Compound & Symmetry & Case & expt. & Method & Remark & Result \\
\hline
CrRh2Cu & P4/mmm & - & - & r2SCAN & - & normalized volume derivative of the magnetic moment, (V/M)(dM/dV) 1.41; bulk modulus 201 GPa \\
ordered YSn$_{0.75}$Si$_{1.25}$ & #5 & - & - & r2SCAN & - & unit-cell parameter a 5.666 Å; lattice parameter b 17.28 Å; unit-cell parameter c 5.645 Å; mass per unit volume 5.122 g cm⁻³; mean NN distance 2.650 Å; lattice parameter β (conventional cell) 90.99 degrees \\
Cs$_3$SrHg$_2$F$_9$ & #164 & - & - & r2SCAN & - & effective mass of conduction electrons within the a–b plane 0.49 m₀; m$_e$* along c 0.76 m₀ \\
Pt$_3$CuAs$_8$ & #148 & - & - & r2SCAN & - & number of electrons in occupied 4p states per As atom 3.4; centre of gravity of the occupied As 4p states with respect to the Fermi energy -3.90 eV \\
CuNiO$_2$ & #47 & uniaxially strained by +0.5% along [010] & - & HISS & - & electronic density of states near the Fermi level (within about 0.4 eV) 0.207 states/eV per atom \\
TaN(10-11) (P-62m) on a Bi$_2$SiO$_5$(100) substrate & - & - & - & r2SCAN+rVV10 with HSE06 band edges & this method failed a lab check: a barrier's change between two metals on one substrate & electron barrier height 0.769 eV; hole barrier height 2.97 eV \\
ordered Sn$_{0.125}$Ge$_{0.625}$Si$_{0.25}$ & #82 & - & - & HISS & - & calculated minimum direct band gap 1.260 eV \\
CaAg$_2$TiS$_4$ & #121 & - & - & r2SCAN & signs depend on the cell's orientation & second harmonic generation (SHG) coefficient d$_{14}$ -42.4 pm/V \\
NiAlCu$_3$ & #8 & - & - & r2SCAN & - & unit-cell parameter a 4.513 Å; lattice parameter b 2.606 Å; unit-cell parameter c 10.19 Å; mass per unit volume 7.745 g cm⁻³; mean NN distance 2.484 Å; Al–neighbour distance averaged over the 12 closest atoms 2.555 Å \\
La2FeGeO6 & P-1 & - & - & r2SCAN+U shifted to the HSE06 gap & - & direct optical absorption onset E$_{onset}$ at 1 μm⁻¹ 4.10 eV; calculated excess of the optical onset over the energy gap 0.53 eV; direct optical absorption onset E$_{onset}$ at 10 μm⁻¹ 5.16 eV; coefficient of direct absorption for 589 nm light 0.00 per μm; limiting efficiency of a 0.5-micrometre-thick solar cell based on the direct absorption spectrum 0.1 % \\
Cs$_2$YInI$_6$ & #225 & - & - & r2SCAN+rVV10 & - & E above hull 54 meV atom⁻¹; cohesive energy 3.18 eV per atom; mass per unit volume 4.19 g cm⁻³; spin-orbit-corrected formation energy per atom -1.432 eV per atom \\
Sc$_6$Ni$_2$Te & #71 & - & - & r2SCAN & - & net spin moment with SOC 0.50 μB per formula unit \\
Ba6ZrO8 & Fm-3m & - & - & PBEsol & - & ΔE$_f$ -2.87 eV per atom \\
CeNF & #129 & - & - & r2SCAN & - & E above hull 0.0 meV atom⁻¹; cohesive energy 6.06 eV per atom; mass per unit volume 6.55 g cm⁻³ \\
zinc blende InSb & - & excess electron self-trapped as a small polaron & - & r2SCAN+rVV10 & no self-trapped carrier was found & trapping energy E$_{trap}$ 0.00 eV \\
ScP3O9 & Cc & at 300 K & - & r2SCAN & - & median phonon group velocity (heat-carrying modes) 2.6 km/s \\
DyCu4In & F-43m, No. 216 & positive charge carriers (holes) & - & r2SCAN + SOC & The undoped crystal's own electrons and holes change the coefficient by 10 μV/K or more up to 10²¹ per cm³ at 300 K, up to 10²¹ at 600 K and up to 10²¹ at 900 K, and the second set's often at heavier doping and lower temperature too. Those values hang on the overlap, and on giving electrons and holes the same relaxation time. r2SCAN can close a real gap. In the DFT code and without spin-orbit coupling, HSE06 gives these bands no gap & thermopower at 600 K for a doping level of 1e+18 cm⁻³ 13 μV K⁻¹; thermopower at 600 K for a doping level of 1e+19 cm⁻³ 16 μV K⁻¹; thermopower at 600 K for a doping level of 1e+20 cm⁻³ 38 μV K⁻¹; thermopower at 600 K for a doping level of 1e+21 cm⁻³ 96 μV K⁻¹ \\
Ir_Ni at the NiSi(001)/Si(001) interface & - & 0.56 × 10¹⁴ atoms per square centimeter & - & r2SCAN & the contact is strongly strained; an idealized interface; this method failed its lab check & segregation energy from bulk NiSi -0.09 eV \\
Y$_3$AsS$_2$ & #71 & - & - & r2SCAN & - & CIELAB lightness L* 45; color coordinate a* 48; b* value -1; chroma (C*$_{ab}$) 48 \\
Y3Mg2Au3Sn & Amm2 & - & - & r2SCAN & - & electronic density of states N(E$_F$) with SO coupling 0.47 per eV per atom \\
Na3CoO2 & P42/mnm & - & - & r2SCAN & - & shear modulus G 14.3 GPa; Young's modulus (Y) 38.6 GPa; Poisson's ratio 0.35; mass per unit volume 2.65 g cm⁻³; bulk modulus 43.5 GPa; elastic anisotropy index Aᵁ 2.9 \\
Heusler ScPd2Sn & Fm-3m & - & resistivity 86.38 μΩ cm (polycrystal, 300 K, ac van der Pauw four-probe) & r2SCAN & - & resistivity ρ at 300 K 47.0 uOhm cm \\
ordered TiTa$_{0.5}$Nb$_{0.5}$Bi & #11 & superlattice, 2/2 stacking & - & PBEsol & - & ΔE$_f$ -0.01 eV per atom \\
KNaS & #62 & - & - & r2SCAN & - & mass per unit volume 2.09 g cm⁻³; signed distance to the hull of all other phases (positive above) -27 meV atom⁻¹; cohesive energy 2.92 eV per atom \\
Fe$_2$NiAu & #123 & - & - & r2SCAN + SOC & - & m$_{orb}$(Au) for M ∥ c 0.052 μB; μ$_{orb}$ of Au (spins ∥ a) 0.055 μB \\
B20 PtAl & #198 & (110) surface & - & r2SCAN & - & surface energy per unit area 1.90 J m⁻² \\
ordered ScSe$_{0.5}$S$_{0.5}$ & #194 & - & - & r2SCAN & - & mass per unit volume 4.41 g cm⁻³; signed distance to the hull of all other phases (positive above) -33 meV atom⁻¹; cohesive energy 5.40 eV per atom; total density of states (TDOS) at E$_F$ 0.35 per eV per atom \\
TaNb14Rh & Cmmm & - & - & r2SCAN & - & average Ta Bader charge -0.10 e; average Nb Bader charge 0.11 e; average Rh Bader charge -1.48 e \\
P4mm BaTiO3(210) on I-42d CuAlTe2(110) & - & - & - & r2SCAN+rVV10 & - & interface separation energy 1.01 J m⁻²; d$_{min}$ (film–substrate) 1.74 Å \\
Cu$_2$BeO$_4$ & #227 & start: HSE06 & - & spin-polarised G₀W₀@HSE06 (with r2SCAN+U's spin-orbit coupling added) & - & G0W0(HSE06) quasiparticle gap including SOC 2.49 eV; conduction band edge spin splitting (HSE06+G0W0 with SOC) 5.02 eV; separation between the CBM and the lowest empty d state in spin-orbit-corrected one-shot GW starting from HSE06 0.00 eV \\
Ag2ZnI4 & I-42m & - & - & r2SCAN+rVV10 & - & ΔE$_f$ -0.43 eV per atom \\
YZn(111)/SmSI(0001) interface & - & - & - & r2SCAN+rVV10 & - & d$_{min}$ (film–substrate) 3.12 Å; interface dipole barrier -0.98 eV \\